| Formula | Symmetry | Theory | Remark | Bulk modulus divided by modulus of rigidity | Longitudinal acoustic velocity [km s⁻¹] | Transverse speed of sound [km s⁻¹] | Debye sound velocity v_D [km s⁻¹] | T_D [K] | Minimal lattice thermal conductivity (k_min) [W/mK] | experiment |
|---|---|---|---|---|---|---|---|---|---|---|
| cubic GeSe | - | DFT-r2SCAN | - | 1.26 | 4.76 | 2.96 | 3.26 | 346 | 0.75 | - |
| Y₂Pt₄P₃ | I-4m2 | DFT-r2SCAN | metallic, and in good metals electrons carry most of the heat | 4.40 | 4.37 | 1.82 | 2.06 | 236 | 0.66 | - |
| Ni₅As | C2/m | DFT-r2SCAN | metallic, and in good metals electrons carry most of the heat | 3.06 | 5.50 | 2.63 | 2.95 | 396 | 1.2 | - |
| YScCu2Si2 | P-3m1 | DFT-r2SCAN | metallic, and in good metals electrons carry most of the heat | 1.59 | 6.15 | 3.59 | 3.99 | 460 | 1.1 | - |
| VAl2 | I41/amd | DFT-r2SCAN | metallic, and in good metals electrons carry most of the heat | 1.50 | 7.95 | 4.72 | 5.22 | 640 | 1.6 | - |
| pyrite-type IrTe₂ | - | DFT-r2SCAN | metallic, and in good metals electrons carry most of the heat | 1.97 | 4.33 | 2.38 | 2.65 | 278 | 0.63 | IrTe2 (C2/m): Debye temperature 240 K (polycrystal, calorimetric, low-temperature specific heat) |
| Y3MoB7 | Cmcm | DFT-r2SCAN | metallic, and in good metals electrons carry most of the heat | 1.14 | 8.22 | 5.23 | 5.75 | 748 | 2.0 | - |
| paramelaconite (Cu₄O₃) | - | DFT-r2SCAN | - | 6.05 | 5.30 | 1.95 | 2.22 | 290 | 0.99 | - |
| Cu3CdFe4O12 | Im-3 | r²SCAN+U | metallic, and in good metals electrons carry most of the heat | 2.35 | 7.28 | 3.79 | 4.24 | 588 | 1.8 | - |
| As₈Se₃ | R-3m | r²SCAN+rVV10 | metallic, and in good metals electrons carry most of the heat | 1.63 | 3.63 | 2.11 | 2.34 | 246 | 0.55 | - |
| Ca₄Ag₂N | I4₁/amd | DFT-r2SCAN | metallic, and in good metals electrons carry most of the heat | 2.24 | 4.30 | 2.28 | 2.54 | 263 | 0.60 | - |
| Sc₂Pt₄GaAl | Amm2 | DFT-r2SCAN | metallic, and in good metals electrons carry most of the heat | 3.10 | 4.34 | 2.06 | 2.32 | 271 | 0.73 | - |
| Mg₃SeS₂ | Immm | DFT-r2SCAN | - | 1.40 | 6.72 | 4.06 | 4.49 | 505 | 1.2 | - |
| C5H8N2 | P21/c | r²SCAN+rVV10 | - | 2.15 | 3.87 | 2.08 | 2.32 | 337 | 1.1 | - |
| Ti₅VN₆ | C2/m | DFT-r2SCAN | metallic, and in good metals electrons carry most of the heat | 1.45 | 9.98 | 5.98 | 6.62 | 933 | 2.7 | - |
| Hf3BN2 | Immm | DFT-r2SCAN | metallic, and in good metals electrons carry most of the heat | 1.33 | 6.12 | 3.75 | 4.14 | 533 | 1.4 | - |
| HfVGa | P4/nmm | DFT-r2SCAN | metallic, and in good metals electrons carry most of the heat | 2.32 | 4.59 | 2.40 | 2.69 | 312 | 0.80 | - |
| Y4ZrZn5 | P4/mmm | DFT-r2SCAN | metallic, and in good metals electrons carry most of the heat | 1.84 | 4.58 | 2.57 | 2.86 | 305 | 0.69 | - |
| CaYRh₄Sn₂ | P-6m2 | DFT-r2SCAN | metallic, and in good metals electrons carry most of the heat | 2.15 | 4.14 | 2.22 | 2.48 | 273 | 0.65 | - |
| SmRu₂ | P6₃/mmc | DFT-r2SCAN | metallic, and in good metals electrons carry most of the heat | 4.97 | 4.35 | 1.73 | 1.96 | 223 | 0.63 | - |
| TiRhPtAu | I-4m2 | DFT-r2SCAN | metallic, and in good metals electrons carry most of the heat | 2.95 | 4.68 | 2.26 | 2.54 | 305 | 0.83 | - |
| Sc₄AuZn₃ | P4/mmm | DFT-r2SCAN | metallic, and in good metals electrons carry most of the heat | 1.75 | 4.99 | 2.84 | 3.16 | 355 | 0.85 | - |
| Fe₂Rh₅Pd | I4/mmm | DFT-r2SCAN | metallic, and in good metals electrons carry most of the heat | 2.02 | 5.93 | 3.24 | 3.61 | 450 | 1.2 | - |
| ScIrO₄ | P2₁/c | DFT-r2SCAN | - | 2.62 | 6.25 | 3.15 | 3.53 | 470 | 1.4 | - |
| Sr₂Zn₂In | C2/c | DFT-r2SCAN | metallic, and in good metals electrons carry most of the heat | 1.59 | 3.63 | 2.13 | 2.36 | 232 | 0.48 | - |
| K₃SrCe₂S₆ | C2/m | r²SCAN+rVV10 | - | 1.65 | 4.72 | 2.73 | 3.03 | 298 | 0.62 | - |
| gammaII-Li₂FeSiO₄ | - | r²SCAN+U | - | 1.92 | 6.83 | 3.79 | 4.22 | 575 | 1.7 | - |
| Y2Zn7In | P-4m2 | DFT-r2SCAN | metallic, and in good metals electrons carry most of the heat | 2.17 | 4.45 | 2.38 | 2.66 | 299 | 0.73 | - |
| Ca₂Ag₃Zn | Cm | DFT-r2SCAN | metallic, and in good metals electrons carry most of the heat | 2.85 | 3.72 | 1.82 | 2.04 | 216 | 0.52 | - |
| CoUS₃ | Pnma | DFT-r2SCAN | - | 2.01 | 4.38 | 2.39 | 2.67 | 303 | 0.74 | - |
| MgNi₆Si₆ | P6/mmm | DFT-r2SCAN | metallic, and in good metals electrons carry most of the heat | 2.07 | 7.15 | 3.87 | 4.32 | 563 | 1.6 | - |
| LaYPd₅Ge₂ | P4/mmm | DFT-r2SCAN | metallic, and in good metals electrons carry most of the heat | 3.19 | 4.32 | 2.03 | 2.29 | 258 | 0.67 | - |